DFT results

formula  space group  case  method  remark  result  observed
Ac3PdO6  P-1  -  DFT-r2SCAN  -  magnetic moment 0.00 μ_B/atom  -
trigonal Ga₃Pb₃Ge₂SbO₁₄  P321, #150  Sc_{Pb}, on 1 of 6 sublattice sites  DFT-r2SCAN  -  substitution energy E_sub -3.17 eV  -
α-BiBr  -  calculated at 300 K  r2SCAN+rVV10  -  frequency ω at which the normalized cumulative κL reaches 50% 29 cm^-1; frequency ω at which the normalized cumulative κL reaches 90% 101 cm^-1  -
trigonal ZnCo₃Hf₂  P-3m1, #164  -  DFT-r2SCAN  -  DOS within ~0.4 eV of EF 0.483 states/eV per atom; highest spin magnetic moment among all atomic sites 1.103 Bohr magnetons  -
monoclinic Pu₂TlLiTe₄  Cm, #8  -  r2SCAN+rVV10  -  mean Bader effective charge QB of Li 0.87 e; mean Bader effective charge QB of Tl 0.54 e; mean Bader effective charge QB of Pu 1.60 e; mean Bader effective charge QB of Te -1.15 e  -
monoclinic TaSe₃  P2₁/m, #11  p-type carriers  HSE06 with spin–orbit coupling  -  thermoelectric power at 600 K and a carrier density of 1e+18 cm⁻³ 17 μV K⁻¹; thermoelectric power at 600 K and a carrier density of 1e+19 cm⁻³ 22 μV K⁻¹; thermoelectric power at 600 K and a carrier density of 1e+20 cm⁻³ 60 μV K⁻¹; thermoelectric power at 600 K and a carrier density of 1e+21 cm⁻³ 63 μV K⁻¹  -
tetragonal MnK₂CsS₄  I-42m, #121  -  mBJ  -  magnetic moment 0.25 μ_B/atom  -
Ta7V6  R-3m  -  DFT-r2SCAN  -  mean imaginary dielectric constant ε₂ due to interband transitions at wavelengths of 800 to 2500 nm 51  -
trigonal GdFe₃B₄O₁₂  P3₁21, #152  -  DFT-HSE06  -  theoretical band-gap energy 3.76 eV  -
orthorhombic Sn₂Fe  Fddd, #70  -  DFT-r2SCAN  -  average volume per atom 19.7 Å3/atom  Sn2Fe (I4/mcm): volume = 18.97 Å³/atom (diffraction)
monoclinic HgCu₂SiSe₃S  Cm, #8  -  DFT-HSE06  -  theoretical band-gap energy 1.08 eV  -
MnFe2  Cmcm  -  DFT-r2SCAN  -  DOS within ~0.2 eV of EF 1.140 states/eV per atom; G_VRH 189.2 GPa; isotropic Young's modulus in the Voigt–Reuss–Hill (VRH) scheme 474.6 GPa; Voigt-Reuss-Hill Poisson ratio ν_VRH 0.254; longitudinal wave velocity of the polycrystalline aggregate 7.897 km/s; vt (polycrystal) 4.534 km/s  -
tetragonal Sn₂Co  I4/mcm, #140  uniaxial ε_[100] = +2.4%, ε⊥ = 0  DFT-r2SCAN  -  DOS within ~0.2 eV of EF 0.451 states/eV per atom; energy difference ΔE with respect to the unstrained lattice 6.992 meV atom⁻¹; uniaxial stress σ (positive in tension) 5.034 GPa  -
MnSn3O8  Pmmm  neutral O vacancy, O-rich  r2SCAN+rVV10  -  formation energy E_f 1.78 eV  -
rhombohedral SmNaTe₂  R-3m, #166  neutral V_{Na}, sodium-rich environment  r2SCAN+rVV10  -  unrelaxed formation energy E_f 2.92 eV  -
zinc-blende CdTe  F-43m  Ag on Cd's site next to P on Te's site  DFT-r2SCAN  the host may rearrange around Ag_Cd–P_Te(0); a lower state of Ag_Cd–P_Te(+1) may be missing  metastable (0/1+) defect level above the top of the valence band -0.20 eV  -
Hf3SiO8  I-42m  -  r2SCAN shifted to the HSE06 gap  -  direct absorption onset at α = 1 μm⁻¹ 6.58 eV; theoretical absorption threshold measured from the band-gap energy 0.27 eV; direct absorption onset at α = 10 μm⁻¹ 6.79 eV; direct absorption coefficient at 589 nm 0.00 per μm; limiting efficiency of a 0.5-micrometre-thick solar cell based on the direct absorption spectrum 0.0 %  -
monoclinic CsMnF₄·2H₂O  C2/c, #15  -  r2SCAN+U  -  formation energy from the elements -2.04 eV atom⁻¹  -
MoSnPt3Se10  P3m1  -  rVV10  -  DOS within ~0.4 eV of EF 0.401 states/eV per atom  -
B8 BeSe (21-30) surface  -  -  r2SCAN+rVV10  perhaps lowered by a distortion  E_surf 0.39 J/m^2  -
orthorhombic Au₂NaPSe₄  I222, #23  -  DFT-HSE06  -  theoretical smallest direct gap 1.62 eV; theoretical band gap in the presence of spin-orbit coupling 1.58 eV; theoretical lowest direct bandgap including spin-orbit interaction 1.58 eV  -
cubic La₄O  Pm-3m, #221  under biaxial strain of -2.4% in the (110) plane, other dimensions fixed  HISS  -  min. optical phonon freq. at Γ (imag. as negative) 68.19 cm^-1  -
monoclinic SnHgTl₂Br₄  C2/m, #12  -  r2SCAN with spin–orbit coupling  -  valence-band spin splitting 0.00 meV; linear-in-k valence-band spin-splitting parameter 0.00 eV Å; magnitude of the conduction-band spin splitting 0.00 meV; k-linear conduction-band spin-splitting coefficient 0.00 eV Å  -
monoclinic Mo₂AlNaO₈  C2/c, #15  -  DFT-r2SCAN  -  mh* (∥ b) 4.6 mₑ; hole effective mass mh* at 12° from the (100) normal 6.5 mₑ; hole effective mass at 12° from the c axis 9.2 mₑ  -
tetragonal InAu₇Ca₂  P-4m2, #115  -  DFT-r2SCAN  -  principal component of the electric field gradient at the calcium site 2.59 ×10²¹ V/m²; EFG asymmetry (Ca) 0.22; abs(CQ) for Ca 2.55 MHz; highest pure quadrupole resonance frequency of calcium 0.545 MHz; principal component of the electric field gradient at the indium site -1.36 ×10²¹ V/m²; EFG asymmetry (In) 0.00  -
berndtite (SnS2)  P-3m1  Er on Sn's site  r2SCAN+rVV10 with HSE06 band edges  4f levels left out  (1-/1+) defect level above the top of the valence band 0.69 eV; (1-/1+) defect level below the bottom of the conduction band 1.63 eV  -
tetragonal NiMgP  P4/nmm, #129  -  DFT-r2SCAN  -  bulk elastic modulus 116 GPa  -
tetragonal Cs₄TeO₅  I4, #79  -  DFT-r2SCAN  -  hull distance 0.0 meV atom⁻¹; cohesion energy 3.46 eV atom⁻¹; volumetric mass density 5.15 g/cm3; ΔEf with SOC -1.530 eV atom⁻¹  -
HfTaMo4  Cmmm  -  DFT-r2SCAN  -  volumetric mass density 12.28 g/cm3; mean nearest-neighbor separation 2.743 angstrom; unit-cell edge length a 4.522 angstrom; lattice parameter b 9.826 angstrom; cell length c 4.523 angstrom; ⟨dNN⟩ (Hf site, 8-fold coordination) 2.841 angstrom  -
Cmcm TlI(010)/C2/m Y₂Si₂O₇(010) heterostructure  -  -  r2SCAN+rVV10 with HSE06 band edges  -  valence band offset of the film with respect to the substrate 2.21 eV; conduction band offset of the film with respect to the substrate -2.16 eV  -
rhombohedral CaSrSe₂  R-3m, #166  calculated at 600 K  r2SCAN+rVV10  -  lattice thermal conductivity 4.4 W/(m·K); lattice thermal conductivity κl in the absence of isotopic disorder 4.5 W/(m·K); lattice thermal conductivity including grain-boundary scattering (100 nm grains) 3.6 W/(m·K); lattice heat diffusivity 3.0 mm²/s; CV/V 1.46 MJ/(m³ K); heat-capacity-weighted anharmonic phonon linewidth as a percentage of frequency 2.1  -
orthorhombic SnSrOTe  Pnma, #62  calculated at 600 K  r2SCAN+rVV10  -  lattice thermal conductivity along the a axis 0.52 W/(m·K); lattice thermal conductivity along [010] 0.90 W/(m·K); κL,c 0.63 W/(m·K)  -